We ran PBE on Hf2OF6 (I4/mmm) and found that its computed minimum vertical gap between the valence and conduction bands is 4.66 eV.
We ran PBE on AlAs and found that its electron effective mass is 0.33 m0. As measured, AlAs (F-43m) has an electron mass of 0.71 m_e (density-of-states, X minimum).
When BiOF (Ccc2) is calculated with HSE06, the computed minimum vertical gap between the valence and conduction bands is 5.04 eV, the density ρ is 4.33 g cm⁻³ and the energy relative to competing phases is 130 meV per atom. In experiments on BiOF (E0_1 type, P4/nmm), the density is 9.1 g/cm³. In experiments on BiOF (P4/nmm), the band gap is 3.6 eV (approximate value).
We ran PBEsol on YCdTlPb (Pmmm) and found that its PBEsol orientation-averaged coefficient of linear thermal expansion α at 300 K in the full quasiharmonic approximation is 22.1 ppm/°C.
When B2 ScPt (Pm-3m) is calculated with PBE, the magnetization M is 0.00 μB/atom.
We ran PET-OMat-S+D3(BJ) (machine-learned potential) on half-Heusler LiZnAs (-3% biaxial strain in the (001) plane) and found that its strain energy per atom is 12.45 meV per atom and its avg. in-plane stress (+ = tension) is -4.170 GPa.
We ran PBE on rock-salt NbC (at 10 GPa) and found that its density of states within about 0.2 eV of the Fermi energy is 0.366 states/eV per atom, its average Fermi velocity is 8.037 10⁵ m/s, its Drude plasma energy ħω_p averaged over directions is 7.488 eV and its bulk resistivity × MFP, directional mean is 7.123 10⁻¹⁶ Ω m².
We ran PBEsol on BaCa3Rh3H12 (R-3m) and found that its magnetization M is 0.00 μB/atom.
We ran optB88-vdW on a nanosheet of 1T-SnSe2 (P-3m1) (3 layers) and found that its energy of cleavage is 0.35 J/m².
We ran PBEsol on T2-MgAl2C2 (P-3m1) (-1% uniaxial strain along [11-20]) and found that its polycrystalline P-wave velocity is 9.482 km/s, its transverse sound velocity v_t of the polycrystalline aggregate is 5.667 km/s and its Debye characteristic temperature from elastic data is 831.2 K.
When K4CdP2 (R-3m) is calculated with r2SCAN+rVV10, the V/N is 35.4 A^3/atom.
When Rb2Sn2Po7 (P4/mbm) is calculated with r2SCAN+rVV10, the magnetization M is 0.00 μB/atom.
When RhPS (P213) is calculated with r2SCAN, the density ρ is 6.06 g cm⁻³ and the cohesive energy per atom is 4.78 eV/atom. Measurements on RhPS (pyrite type) find a density of 6.14 g/cm³ (298 K, X-ray density).
When CoSi3P3 (Cm) is calculated with PBE, the formation enthalpy is -0.33 eV/atom.
When Li3TlCl6 (R3) is calculated with r2SCAN+rVV10, the total (electronic + ionic) dielectric constant is 10.5.
We ran HSEsol on Al4AsP3 (P-43m) and found that its formation enthalpy is -0.68 eV/atom.
We ran r2SCAN+rVV10 on HS2O3Cl3 (P1) and found that its V/N is 19.1 A^3/atom.
When V3MoAl2N2 (P3m1) is calculated with WC (remark: doubtful: it includes the strain energy of another functional's geometry), the formation enthalpy is -0.75 eV/atom.
When a nanosheet of Ta2ZnS4 (P-3m1) (2 layers) is calculated with PBE+D3(BJ), the energy of cleavage is 0.58 J/m².
We ran PBEsol on TiSi2C3 (P3m1) (+1.5% biaxial strain in the (0001) plane) and found that its V/N is 11.5 A^3/atom.
We ran r2SCAN on NbN (Pm-3m) and found that its magnetization M is 0.00 μB/atom.
When 20 µm of 2H-GaN, doped to 4e15 cm⁻³ is calculated with Band-to-band tunnelling model with HSE06 gap and PBE momentum matrix elements (remark: an upper limit), the common logarithm of the tunnelling current at the onset of breakdown is -20 A/cm².
We ran PBEsol on Cs2NiF6 (Fm-3m) and found that its V/N is 19.2 A^3/atom.
When fcc Ir (Fm-3m) is calculated with PBEsol, the density of states within about 0.2 eV of the Fermi energy is 0.888 states/eV per atom, the average Fermi velocity is 8.101 10⁵ m/s, the Drude plasma energy ħω_p averaged over directions is 10.72 eV and the bulk resistivity × MFP, directional mean is 3.700 10⁻¹⁶ Ω m². As measured, Ir (Fm-3m) has a product of resistivity and mean free path of 3.8 10⁻¹⁶ Ω m² (film, 295 K, by Fuchs' model, Fuchs-Sondheimer fit of resistivity against thickness).
When Cs2PdBr5 (I4/mmm) is calculated with r2SCAN+rVV10, the formation enthalpy is -1.28 eV/atom.
When FeCl2 (C2/m) is calculated with r2SCAN+U+rVV10, the density ρ is 3.26 g cm⁻³ and the energy relative to competing phases is -265 meV per atom. Measurements on FeCl2 (hexagonal, R-3m) find a density of 3.16 g/cm³ (298 K).
When PtNiS2 (Pmmm) (+3% biaxial strain in the (001) plane, other dimensions held) is calculated with PBEsol (remark: doubtful), the density of states within about 0.2 eV of the Fermi energy is 0.205 states/eV per atom and the average Fermi velocity is 2.287 10⁵ m/s.
We ran PBEsol+DMFT on the frontier bands at 600 K on Rb2FeCl4 (I4/mmm) (bands: pbesol, kelvin: 600) and found that its instantaneous local moment √⟨m_z²⟩ from DMFT for the frontier bands is 3.99 μB.
When Li3BeAsS (P4/nmm) is calculated with r2SCAN, the total (electronic + ionic) dielectric constant is 21.2.
When Ba2LaNbO6 (C2/m) is calculated with r2SCAN, the formation enthalpy is -3.31 eV/atom.
When CaHgPb (P63/mmc) is calculated with r2SCAN, the density ρ is 8.70 g cm⁻³, the energy relative to competing phases is 96 meV per atom, the cohesive energy per atom is 2.22 eV/atom and the DOS(E_F) is 0.31 per eV per atom.
We ran PBEsol on Cu3AlSn (P-6m2) and found that its density ρ is 7.48 g cm⁻³ and its DOS(E_F) is 0.21 per eV per atom.